{"formula": "MgSnTeO6", "sg": "P-31c", "xc": "DFT-r2SCAN", "calculated minimum vertical gap between the valence and conduction bands [eV]": 3.04, "calculated band-gap energy (incl. SOC) [eV]": 2.97}
{"formula": "ordered KBa0.5Ca0.5Sb", "sg": "Pmc2_1", "xc": "DFT-HSE06", "calculated minimum vertical gap between the valence and conduction bands [eV]": 1.78, "calculated band-gap energy (incl. SOC) [eV]": 1.62, "calculated minimum vertical band gap in the presence of SOC [eV]": 1.65}
{"formula": "CaIn2F8", "sg": "C2/m", "xc": "DFT-HSE06", "calculated minimum vertical gap between the valence and conduction bands [eV]": 6.91, "calculated band-gap energy (incl. SOC) [eV]": 6.90}
{"formula": "ScAlSiO5", "sg": "P2_1/c", "xc": "DFT-r2SCAN", "calculated minimum vertical gap between the valence and conduction bands [eV]": 5.08}
{"formula": "Ba2As2S5", "sg": "Pca2_1", "xc": "r2SCAN+rVV10", "calculated minimum vertical gap between the valence and conduction bands [eV]": 1.52, "lab value": "band gap = 2.02 eV (powder, diffuse reflectance)"}
{"formula": "Ti3Pt4Sb4", "sg": "I-42m", "xc": "DFT-HSE06", "calculated minimum vertical gap between the valence and conduction bands [eV]": 1.72, "calculated band-gap energy (incl. SOC) [eV]": 1.37}
{"formula": "PuIBrF", "sg": "R3m", "xc": "DFT-HSE06", "calculated minimum vertical gap between the valence and conduction bands [eV]": 2.68}
{"formula": "C26H20N4O18Tb2", "sg": "P-1", "xc": "DFT-HSE06", "remark": "4f levels left out", "calculated minimum vertical gap between the valence and conduction bands [eV]": 4.44}
{"formula": "NbMoS4", "sg": "Cmm2", "xc": "r2SCAN+rVV10", "calculated minimum vertical gap between the valence and conduction bands [eV]": 0.29}
{"formula": "NiGa2Te4", "sg": "P1", "xc": "DFT-HSE06", "calculated minimum vertical gap between the valence and conduction bands [eV]": 1.08}
{"formula": "NaTl2Cr3F12", "sg": "C2/m", "xc": "r2SCAN+U", "calculated minimum vertical gap between the valence and conduction bands [eV]": 3.34, "calculated band-gap energy (incl. SOC) [eV]": 3.28}
{"formula": "Cu2NiSiO5", "sg": "C2/m", "xc": "DFT-HSE06", "calculated minimum vertical gap between the valence and conduction bands [eV]": 3.60}